Measured properties

composition, source, unit cell volume
"KScBP2HO9 (P-1, Z = 2, 295 K, diffraction)", measured, "359.2 Å³, or 11.97 Å³ per atom"
"CaGeO3 (orthorhombic GdFeO3-type perovskite, Pnma, 20 atoms per cell, single crystal, 300 K, Pbnm setting, single-crystal X-ray diffraction)", measured, "206.5 Å³, or 10.32 Å³ per atom"
"ZrRe2 (C14, P63/mmc, Z = 4)", measured, "206.3 Å³, or 17.20 Å³ per atom"
"GaAsO4 (P3121, 18 atoms per cell, 173 K, diffraction)", measured, "244.9 Å³, or 13.61 Å³ per atom"
"Er (hcp, P63/mmc, 2 atoms per cell, 293 K, X-ray diffraction)", measured, "61.42 Å³, or 30.71 Å³ per atom"
"Li4RhH4 (tetragonal, I4/m, 18 atoms per cell, single crystal, single-crystal X-ray diffraction)", measured, "165.2 Å³, or 9.18 Å³ per atom"
"Nd (double hcp, P63/mmc, 4 atoms per cell, 293 K, X-ray diffraction)", measured, "137 Å³, or 34.24 Å³ per atom"
"Ca (Fm-3m, 4 atoms per cell, 293 K)", measured, "173.9 Å³, or 43.48 Å³ per atom"